* LuBr2Cl (space group C2/m): r2SCAN meta-GGA non-SOC r2SCAN band gap 4.46 eV
* Bi1 O6 Sb1 Sn1 (space group P312, no. 149): r2SCAN meta-GGA non-SOC r2SCAN band gap 2.78 eV; vs experimental value: Bi1 O6 Sb1 Sn1 (cubic pyrochlore, Fd-3m): band gap 2.83 eV (powder, UV-vis diffuse reflectance)